Compound & Space group & Case & expt. & Method & Remark & Result \\
\hline
HfZr2TiSe8 & P2/m & 2D sheet, N = 2 layers & - & rev-vdW-DF2 & - & cleavage energy 0.34 J/m2 \\
LiAgGe & P6_3/mmc & - & - & r2SCAN & - & density of states within about 0.2 eV of the Fermi level 0.296 states/eV per atom; shear modulus (Hill average) 20.97 GPa; Young's modulus (Hill average) 56.76 GPa; Drude plasma energy (mean over directions) 6.508 eV; Drude plasma energy (in the basal plane) 5.865 eV; Drude plasma energy (along c) 7.633 eV \\
CsMn4SbP2 & P4mm & - & - & r2SCAN+rVV10 & - & net magnetic moment 0.00 μB/atom \\
AgMnF3 & C2/m & - & - & r2SCAN+U & - & volume 13.6 Å³/atom \\
CaNi2Si3 & P4mm & - & - & r2SCAN & - & density 4.45 g/cm³; cohesive energy 4.74 eV/atom; states at Fermi level 0.42 per eV per atom \\
Cd8SSe4Te3 & P3m1 & +1% isotropic strain within the (0001) plane & - & PBEsol+D3(BJ) & - & calculated band gap 0.00 eV \\
Al3SbAs2 & P3m1 & - & - & r2SCAN & - & volume 25.0 Å³/atom \\
AlB2-type ScB2 & - & at 3 GPa & - & PET-MAD-S 1.6 (machine-learned potential) & - & lowest optical phonon at the zone centre (negative if imaginary) 434.4 cm⁻¹ \\
Mg3Fe2O5 & Cm & - & - & r2SCAN+U & - & formation energy -2.36 eV/atom \\
K2MnS6 & R-3 & transition: Néel & - & PBE force theorem & - & Curie-Weiss temperature by the force theorem -325 K; magnon bandwidth by the force theorem 74 meV; magnon speed by the force theorem 36.3 km/s \\
Tl & P6_3/mmc & - & - & PBE & - & lowest optical phonon at the zone centre (negative if imaginary) 30.21 cm⁻¹ \\
AgAu3S2 & R-3m & - & - & HSE06, on the structure from r2SCAN+rVV10 & - & electronic permittivity in HSE06 7.15 \\
NaLiWO4 & I2_12_12_1 & - & - & r2SCAN & - & density 5.05 g/cm³; energy above competing phases 24 meV/atom; cohesive energy 5.50 eV/atom \\
MoPd2 & Immm & - & - & r2SCAN & - & net magnetic moment 0.00 μB/atom \\
MnFeNi & P3m1 & sheared by +5.4% between the [0001] and [1-100] axes & - & WC & - & calculated band gap 0.00 eV \\
Sc2Ni3Sn2 & P-4m2 & - & - & PBE & - & formation energy -0.58 eV/atom \\
CuTaW2 & P4mm & - & - & EAM (force field) & doubtful: it relaxed to a cell whose proportions differ from the given one's by over 8% & lowest optical phonon at the zone centre (negative if imaginary) 114.4 cm⁻¹ \\
antifluorite Rb2S & Fm-3m & - & volume = 37.31 Å³/atom (diffraction) & LDA & - & volume 35.6 Å³/atom \\
SrC2O2N2 & C2 & - & - & r2SCAN+rVV10 & - & volume 11.7 Å³/atom \\
erniggliite (Tl2SnAs2S6) & - & - & band gap = 1.68 eV (powder, diffuse reflectance) & HSE06 & - & calculated band gap 1.65 eV \\
NiGaSi & F-43m & - & - & r2SCAN & - & shear modulus 52 GPa; Young's modulus 139 GPa \\
wurtzite GaN & - & -0.75% isotropic strain within the (0001) plane & unstrained GaN (P63mc): electron mobility = 1000 cm²/(V s) (bulk), hole mobility = 0.001 m²/(V s) (298 K, low field) & PBEsol on HSE06 bands+SOC & - & electron mobility at 300 K (mean over directions) 1595 cm²/(V s); electron mobility at 300 K (in the strained plane, on average) 1629 cm²/(V s); electron mobility at 300 K (normal to the strained plane) 1529 cm²/(V s); hole mobility at 300 K (mean over directions) 68.32 cm²/(V s); hole mobility at 300 K (in the strained plane, on average) 78.89 cm²/(V s); hole mobility at 300 K (normal to the strained plane) 47.16 cm²/(V s) \\
LiNiSb & P6_3/mmc & - & - & r2SCAN & - & formation energy -0.41 eV/atom \\
Ti2GaN & P63/mmc & (20-21) surface & - & r2SCAN & - & surface energy 2.21 J/m2 \\